Calculated properties

formula	space group	system	functional	remark	result	measured
tetragonal NaAgAlF₆	P4₂nm, no. 102	-	DFT-HSE06	-	calculated smallest valence-to-conduction band separation at the same k-point 2.50 eV	-
In₀.₁₈₇₅Al₀.₁₂₅Ga₀.₆₈₇₅As/In₀.₂₅Al₀.₂₅Ga₀.₅As heterojunction, strained to GaAs (001)	-	-	HSE06 with spin–orbit coupling	-	CBM of In₀.₂₅Al₀.₂₅Ga₀.₅As relative to In₀.₁₈₇₅Al₀.₁₂₅Ga₀.₆₈₇₅As 0.0978 eV; VBM of In₀.₁₈₇₅Al₀.₁₂₅Ga₀.₆₈₇₅As relative to In₀.₂₅Al₀.₂₅Ga₀.₅As 0.0547 eV; calculated Eg(In₀.₁₈₇₅Al₀.₁₂₅Ga₀.₆₈₇₅As) 1.23 eV; calculated Eg(In₀.₂₅Al₀.₂₅Ga₀.₅As) 1.38 eV	-
Sr3V2O3S4	P63	-	DFT-r2SCAN	-	bulk/shear modulus ratio 2.70; longitudinal sound velocity vL 4.63 km/s; shear-wave speed cs 2.31 km/s; average acoustic velocity 2.59 km/s; θ_Debye 284 K; minimum lattice thermal conductivity κ_min 0.70 W m⁻¹ K⁻¹	-
tetragonal VIr₅Al₄	P4/mmm, no. 123	-	DFT-r2SCAN	-	fractional change in magnetic moment per fractional change in volume 3.71; bulk modulus (K) 251 GPa	-
trigonal Mg₃Ta₆O₁₁	P3̄m1, no. 164	-	HSE06 with spin–orbit coupling	-	Seebeck tensor component Saa at 600 K without doping -7 uV/K; Seebeck tensor component Saa at 900 K without doping -54 uV/K; Seebeck coefficient Sc of the undoped material at 600 K -696 uV/K; Seebeck coefficient Sc of the undoped material at 900 K -556 uV/K	-
monoclinic NbO₂	P2₁/c, no. 14	-	DFT-r2SCAN	-	bulk/shear modulus ratio 2.37; longitudinal sound velocity vL 7.50 km/s; shear-wave speed cs 3.90 km/s; average acoustic velocity 4.36 km/s; θ_Debye 586 K; minimum lattice thermal conductivity κ_min 1.7 W m⁻¹ K⁻¹	NbO2 (I41/a): Debye temperature = 597 K (from elastic constants, from low-temperature ultrasonic elastic constants); NbO2 (tetragonal, I41/a): longitudinal speed of sound = 7.877 km/s (298 K, Hill average from single-crystal constants, ultrasonic pulse), transverse speed of sound = 4.069 km/s (298 K, Hill average from single-crystal constants, ultrasonic pulse)
CuSe₂/InGaP₂(001) metal-semiconductor junction	-	-	r2SCAN with HSE06 band edges	this method failed its lab check	n-type SBH 1.07 eV; p-type SBH 0.66 eV	-
C18H15BrO3	P21	-	r2SCAN+rVV10	-	electron effective mass along the a axis 3.0 m0; effective electron mass in the b direction 13 m0	-
trigonal TaSn₄S₆Se₄	P3m1, no. 156	-	BEEF-vdW	-	E_f -0.46 eV/atom	-
(001) orthorhombic WIr₂Al₈ surface	Immm, no. 71	thickness t = 5.5 Å	HSEsol+SOC	doubtful: it includes the strain energy of another functional's geometry	surface energy σ 2.22 J/m^2	-
monoclinic Mg₆SeS₅	C2/m, no. 12	holes	r2SCAN with spin–orbit coupling	-	maximum power factor divided by relaxation time at 300 K 17 ×10¹⁰ W/(m K² s); maximum power factor divided by relaxation time at 600 K 46 ×10¹⁰ W/(m K² s); maximum power factor divided by relaxation time at 900 K 68 ×10¹⁰ W/(m K² s)	-
tetragonal Sc₂TiCo₅B₂	P4/mbm, no. 127	-	DFT-r2SCAN	metallic, and in good metals electrons carry most of the heat	bulk/shear modulus ratio 1.45; longitudinal sound velocity vL 7.19 km/s; shear-wave speed cs 4.31 km/s; average acoustic velocity 4.77 km/s; θ_Debye 631 K; minimum lattice thermal conductivity κ_min 1.7 W m⁻¹ K⁻¹	-
tetragonal SiCl₄	I4̄2m, no. 121	with the lattice vectors of SiBr₄	PET-MAD-S 1.6+D3(BJ) (machine-learned potential)	-	lowest ω_opt(Γ) (< 0 if imaginary) 35.46 cm-1	-
SrSbF5	Pbcm	-	DFT-r2SCAN	-	average Bader volume per Sr atom 16.4 Å³; average Bader volume per Sb atom 19.0 Å³; average Bader volume per F atom 14.5 Å³	-
tetragonal YMgRh₂	P4/mmm, no. 123	-	DFT-r2SCAN	-	calculated band gap 0.00 eV	-
ZnₓNi₁₋ₓCr₂O₄ (x = 0.75)	Fd3̄m, no. 227	random substitutional alloy	r2SCAN+U	-	E_f -2.20 eV/atom	-
Cs6Au2OBr2	C2/m	-	r2SCAN+rVV10	-	Br quadrupolar coupling magnitude 9.32 MHz; maximum bromine nuclear quadrupole resonance (NQR) frequency 4.75 MHz	-
cubic CrAl	Pm3̄m, no. 221	-	LAK	not the ground state	total magnetic moment per atom 1.46 μB/atom	-
monoclinic W₅Mo₄	C2/m, no. 12	-	DFT-r2SCAN	-	Im ε_inter at ħω = 3 eV 24; Im ε_inter at ħω = 5 eV 26	-
Ca4MgZnGa2	R-3m	-	DFT-r2SCAN	-	Im ε_inter at ħω = 3 eV 6.9; Im ε_inter at ħω = 5 eV 4.2	-
Na6VBr8	Fm-3m	-	DFT-HSE06	-	largest magnitude of the magnetisation integrated over one V-centred atomic sphere 2.62 Bohr magnetons	-
cubic CsRb₂MnH₆	Fm3̄m, no. 225	-	DFT-HSE06	-	calculated smallest valence-to-conduction band separation at the same k-point 2.07 eV	-
zircon-type ZrSiO₄	-	diffusion of O-site C via O vacancies, neutral charge state	DFT-HSE06	In r2SCAN a form with the empty site further from the guest, or the host further rearranged, lies up to 0.8 eV below the lowest compact form	E_mig along [1 0 0] 1.88 eV	-
hexagonal CrCo₃	P6₃/mmc, no. 194	-	TM	doubtful	mean density of states in a window of roughly ±0.2 eV centred on EF 0.689 states/eV per atom; spin polarization near EF -53.33 %; max. atomic spin moment ms 1.347 Bohr magnetons	-
Ge2Nb2N5	P63/mmc	-	DFT-r2SCAN	the magnetic order is undecided	total magnetic moment per atom 0.09 μB/atom	-
hexagonal ZrPtGa	P6̄2m, no. 189	-	DFT-r2SCAN	-	wavelength of the dip in reflectivity 750 nm; reflectivity at the bottom of the spectral dip 50 %	-
tetragonal Cs₄PtS	P4/mmm, no. 123	-	DFT-r2SCAN	-	conduction-band effective mass 0.43 m0	-
orthorhombic YTi₄N₆	Cmcm, no. 63	-	DFT-r2SCAN	-	mean interband ε″ (800–2500 nm) 8.6	-
tetragonal SrMgHfPt₂	I4̄m2, no. 119	Pd atom occupying a Pt lattice site, 1/10 substitution	DFT-r2SCAN	-	ΔE_sub 1.00 eV	-
Ti2RhIrAs2	Pm	O on As's site, site 1a at 0.37 0 0.12	r2SCAN with HSE06 band edges	further charges may be stable	zero-phonon line for hole capture in charge state -2 0.99 eV; dFC (hole capture, initial charge state -2) 0.15 eV; average phonon energy ⟨ħω⟩ for hole trapping at a defect of charge -2 29 meV; classical energy barrier for hole capture by multiphonon emission at charge -2 1.20 eV; emission peak energy for radiative hole capture in charge state -2 0.85 eV; PL FWHM (300 K, hole capture, initial charge -2) 0.22 eV	-
tetragonal ordered LaCoSn₀.₅Si₀.₅	P4mm, no. 99	-	DFT-r2SCAN	-	average Bader charge of La 1.30 e; average Bader charge of Co -0.40 e; average Bader charge of Sn -0.91 e; average Bader charge of Si -0.90 e	-
Ca2Ge0.125Si0.875O4	Pnma	random alloy	DFT-r2SCAN	-	V/N 13.8 Å3/atom	-